compound	space group	system	functional	remark	result	experiment
Ca4GaBi	C2/c	-	r2SCAN	-	magnetic polarization J 0.059 T; spin polarization of the density of states at the Fermi level 1 %	-
C	Fd-3m	1s core orbital of carbon	HSE06	-	binding energy E_B (E_VBM = 0) 283.74 eV	-
C5RuSe5	C2/c	-	SCAN+rVV10	-	directionally averaged hole effective mass (harmonic mean) 1.053 m₀	-
Pt2CdGa2	P-3m1	-	HSE06	-	lowest Γ-point phonon frequency excluding acoustic modes (imaginary reported as negative) 83.65 cm^-1	-
Ti5Ga3	I4/mcm	-	r2SCAN	-	V/N 16 Å3/atom	Ti5Ga3 (P63/mcm): volume 16.55 Å³/atom (diffraction)
orthorhombic perovskite LaGaO3	-	interstitial O (O(i))	r2SCAN with HSE06 band edges	further charges may be stable	trap level E_t − E_v (0/2−) 3.03 eV; trap depth E_c − E_t (0/2−) 2.38 eV	-
Mg4NbRh5	P4/mmm	-	r2SCAN	-	ε″ (interband, 3 eV) 12; ε″ (interband, 5 eV) 8.4	-
BaAuSbSe3	P2_1/m	-	r2SCAN+rVV10	-	magnitude of the Sb quadrupole coupling constant 82.7 MHz; highest NQR transition frequency for Sb 24.4 MHz	-
GeV4Te8	F-43m	-	r2SCAN+rVV10	-	germanium 4s density of states at the Fermi energy per eV per germanium atom 0.17; germanium 4p density of states at the Fermi energy per eV per germanium atom 0.41; vanadium 3d density of states at the Fermi energy per eV per vanadium atom 2.63; tellurium 5s density of states at the Fermi energy per eV per tellurium atom 0.030; tellurium 5p density of states at the Fermi energy per eV per tellurium atom 0.25	-
GdBiO4	C2/c	-	HSE06	-	calculated minimum vertical gap between the valence and conduction bands 2.29 eV; calculated electronic band gap E_g with SOC included 2.24 eV	-
cubic TmH2	-	-	r2SCAN	-	Tm-projected mean phonon frequency 111 cm^-1; H-projected mean phonon frequency 1079 cm^-1	-
Ba4Nb2TeO12	R3m	O-site vacancy (V(O)), Wyckoff site 9b, x = 0.17, y = 0.83, z = 0.5, growth conditions minimizing the defect formation energy	r2SCAN with HSE06 band edges	further charges may be stable	formation energy for E_F in the middle of the band gap 1.55 eV	-
KTl2VF6	P2_1/c	-	r2SCAN+U	-	b-axis electron effective mass 20 m₀	-
TaWMo2P4	Amm2	-	PBEsol	-	Debye temperature from elastic constants 520.1 K	-
LaBi5O9	Cm	electrons	r2SCAN+SOC	-	Seebeck coefficient at 600 K and a carrier concentration of 1e+18 cm⁻³ -640 uV/K; Seebeck coefficient at 600 K and a carrier concentration of 1e+19 cm⁻³ -442 uV/K; Seebeck coefficient at 600 K and a carrier concentration of 1e+20 cm⁻³ -244 uV/K; Seebeck coefficient at 600 K and a carrier concentration of 1e+21 cm⁻³ -76 uV/K	-
BiAuS2	P1	-	r2SCAN+rVV10	-	splitting of the top two valence bands 0.44 eV	-
Ce2Tc2Si2C	C2/m	-	r2SCAN	-	EFG tensor eigenvalue V_zz for Tc -2.32 ×10²¹ V/m²; η of the EFG at Tc 0.27; magnitude of the Tc quadrupole coupling constant 7.22 MHz; highest NQR transition frequency for Tc 1.20 MHz; EFG tensor eigenvalue V_zz for Si 4.02 ×10²¹ V/m²; η of the EFG at Si 0.64	-
D022 TaPd3	I4/mmm	-	PBEsol+SOC	-	electrical resistivity at 300 K 10 uOhm cm	-
ordered Hf0.5Zr0.5O2	P2_1	Hf-site vacancy (V(Hf)), in the growth regime where the defect forms most readily	r2SCAN with HSE06 band edges	further charges may be stable	E_f(q = -4, E_F = E_VBM) 13.65 eV	-
C4H6FN3Zn	I-42d	-	r2SCAN+rVV10	-	shear modulus G 10.9 GPa; Young's modulus E 29.9 GPa; ν 0.37; mass density 2.09 g cm⁻³; bulk modulus under hydrostatic loading 38.9 GPa; universal anisotropy index A^U 5.4	-
VCr2B4	Immm	spin-unpolarized	r2SCAN	-	enthalpy of formation -0.6 eV per atom	-
C8H13CdCl2N5O4	P-1	-	r2SCAN+rVV10	-	CB effective mass m_n* within the layers 9.4 m₀; electron DOS effective mass 8.2 m₀; conduction band effective density of states N_c at 300 K 5.9e+20 cm^-3; energy distance from the lowest conduction band to the next 0.04 eV; m_h* 29 m₀; effective mass of holes within the layers 25 m₀	-
Zn4Sn3GeN8	P1	under 10 GPa	PET-OMat-S+D3(BJ) (machine-learned potential)	-	lowest Γ-point phonon frequency excluding acoustic modes (imaginary reported as negative) 93.65 cm^-1	-
Li3PS4	Pmn21	(110) surface	r2SCAN+rVV10	-	valence band maximum below the vacuum level 6.0 eV	-